Simulation summary

Crystal & Symmetry & System & experimental value & Method & Remark & Result \\
\hline
Ag1 Cd2 In1 Se4 & #121 & at 300 kelvin & - & r2SCAN+rVV10 & - & cubic forces at classical thermal displacements percent of harmonic 24; four phonon percent of heat carrying phonons scattering 40; tunnelling percent of conductivity 8 \\
K2 O8 Pr1 Rb1 V2 & #12 & - & - & r2SCAN & 4f moments left out & magnetic moment 0.0 μB per atom \\
Co3 Cu1 Nb1 Ta1 & #160 & - & - & HSE06 & - & volume 13 Å³ per atom \\
Al1 Ir4 Sc3 & #47 & - & - & r2SCAN & - & states at Fermi level with spin-orbit coupling 0.10 per eV per atom; cohesive energy with spin-orbit coupling 6.21 eV/atom \\
YPdP & Pnma & - & - & r2SCAN & - & interband ε2 (0.5 eV) 7.2; interband ε2 (0.75 eV) 11; interband ε2 (1 eV) 12; interband ε2 (1.25 eV) 9.6; interband ε2 (1.5 eV) 12; interband ε2 (2 eV) 16 \\
As6 Ba3 Fe4 Li2 & #71 & - & - & r2SCAN & - & largest atomic moment 3.12 μB; magnetisation 0.00 T; lead of parallel spins over the best other order -342 meV per magnetic atom \\
O6 Pb2 Ti1 Zr1 & #99 & - & - & r2SCAN & - & hole Frohlich coupling 2.33; hole polaron binding 123 meV; hole polaron mass 0.93 m_e; mean longitudinal polar phonon 52 meV \\
C7H7ClCuN & P21/c & - & - & r2SCAN+rVV10 & - & layer thickness between outermost nuclei 5.66 Å; layer spacing in the crystal 4.95 Å; shortest contact between layers 2.60 Å \\
Al2 Ca1 Ni1 Zn1 & #107 & - & - & PBEsol & without LO-TO splitting & highest zone-center phonon 324 cm⁻¹ \\
Bi1 Co1 Mn2 O6 & #20 & - & - & r2SCAN+U+rVV10 & the magnetic order is undecided & largest atomic moment 3.34 μB; magnetisation 0.61 T; lead of parallel spins over the best other order -25 meV per magnetic atom \\
Ag2 Ga1 La4 Mg1 & #166 & - & - & r2SCAN & - & formation energy -0.3 eV per atom \\
CaIn2S4 & Cccm & N on S's site, site 8l at 0.21 0.93 0, in the growth that favours it most & - & r2SCAN with HSE06 band edges & further charges may be stable & formation energy with Fermi level at valence band top (charge +3) 1.49 eV; formation energy with Fermi level at valence band top (charge +2) 1.41 eV; formation energy with Fermi level at valence band top (charge +1) 2.11 eV; formation energy with Fermi level at valence band top (charge 0) 3.40 eV; formation energy with Fermi level at valence band top (charge -1) 4.63 eV \\
As1 Nb1 Zr1 & #139 & under biaxial strain of +0.8% in the (001) plane & - & PBEsol & - & lowest optical phonon at the zone centre (negative if imaginary) 111.0 cm⁻¹ \\
Ac(100) contact on Cu2CdGeTe4(001) & - & - & - & r2SCAN+rVV10 with HSE06 band edges & this method failed a lab check: a barrier's change between two metals on one substrate & electron barrier 0.326 eV; hole barrier 0.199 eV \\
Al4 La1 Rh1 Si2 & #123 & - & - & r2SCAN & - & plasma energy (a) 4.1 eV; plasma energy (c) 3.1 eV \\
F6 K2 Pt1 & #164 & - & - & r2SCAN & - & mean phonon frequency (K) 116 cm-1; mean phonon frequency (Pt) 189 cm-1; mean phonon frequency (F) 308 cm-1 \\
Si & Ia-3 & +2.4% uniaxial strain along [001] & unstrained Si (Ia-3): volume = 18.26 Å³/atom (diffraction) & WC & - & volume 18 Å³ per atom \\
orthorhombic perovskite NdScO3 & - & - & - & HSE06 & - & lattice thermal conductivity along a at 300 K by the Boltzmann equation in HSE06 4.69 W/(m K); lattice thermal conductivity along b at 300 K by the Boltzmann equation in HSE06 4.70 W/(m K); lattice thermal conductivity along c at 300 K by the Boltzmann equation in HSE06 5.51 W/(m K); free path beyond which half of the heat is carried at 300 K by the Boltzmann equation in HSE06 72.5 nm; mean lattice thermal conductivity with one isotope of each element at 300 K by the Boltzmann equation in HSE06 5.00 W/(m K); share of the heat-carrying phonons' scattering that is by four-phonon collisions at 300 K by the Boltzmann equation in HSE06 9.8 % \\
Co1 La3 Sb1 & #221 & - & - & r2SCAN+rVV10 & - & states at the Fermi level per eV per atom of its element (La 5d) 0.71; states at the Fermi level per eV per atom of its element (La 4f) 0.087; states at the Fermi level per eV per atom of its element (Co 3d) 0.26; states at the Fermi level per eV per atom of its element (Sb 5s) 0.008; states at the Fermi level per eV per atom of its element (Sb 5p) 0.083 \\
BaGeS2 & P21/c & - & - & r2SCAN+rVV10 & - & band centre from the valence band top (filled shells, S 3p) -2.24 eV \\
C2 S1 Zn1 Zr4 & #187 & - & - & r2SCAN & - & absorption of a small sphere in water (400 to 700 nm) 16 μm²/μm³; absorption of a small sphere in water (700 to 1350 nm) 7.0 μm²/μm³ \\
HgInAsSe & R3m & As vacancy, in the growth that favours it most & - & r2SCAN+rVV10 with HSE06 band edges & further charges may be stable & formation energy with Fermi level in mid gap 1.90 eV \\
Ir3 La2 Pt1 Sb4 & #115 & - & - & r2SCAN & - & states at the Fermi level 0.58 per eV per atom \\
Al2 O7 Si2 & #12 & Al-on-Si antisite, optimal growth conditions for forming the defect & - & r2SCAN with HSE06 band edges & The perfect crystal gains by a distortion that a defect or a carrier set off in another calculation, so it is probably unstable at 0 K, and these numbers are for the undistorted form & formation energy with Fermi level in mid gap -0.16 eV \\
(110)-oriented Cd2 Hg1 Mg1 S4 surface & #121 & MgHgS2 termination above Cd2S2, from the bulk band edges & - & r2SCAN+rVV10 & - & surface ionization energy 6.3 eV \\
amorphous SiYOxNy (Si:Y = 72:28, O:N = 46:54) & - & - & - & r2SCAN+rVV10 & a learned potential made the glass & density 3.693 g/cm³; Young's modulus 156.059 GPa; mean coordination of the cations 4.732; mean bond length 1.969 Å; formation energy -2.161 eV/atom \\
AlInAs2(100) [zincblende (110)]/Ge(110) & - & - & - & r2SCAN+rVV10 & - & work of separation 2.08 J/m²; shortest distance across 2.45 Å; interface dipole -0.22 eV \\
Au2 Bi5 Sr5 & #12 & - & - & r2SCAN+rVV10 & - & calculated band gap with spin-orbit coupling 0.00 eV \\
Co(NO3)2·2H2O & #14 & - & - & r2SCAN+U+rVV10 shifted to the HSE06 gap & - & refractive index at long wavelengths 1.68; electronic permittivity 2.82; refractive index at 589 nm 1.71; birefringence at long wavelengths 0.236; birefringence at 589 nm 0.253; Abbe number 32 \\
a-Y0.8Zr0.2O1.16N0.29/4H-SiC gate stack & - & - & - & dielectric-dependent PBE0 & a learned potential made the glass & calculated insulator gap 3.992 eV \\
YVSi & P4/nmm & - & - & r2SCAN & - & mean Bader basin volume (Y) 17.3 Å³; mean Bader basin volume (V) 12.9 Å³; mean Bader basin volume (Si) 26.8 Å³ \\
(101)-oriented Ni1 P5 Ti2 surface & #62 & Ni termination above 2 P & - & r2SCAN & - & surface energy 1.5 J/m² \\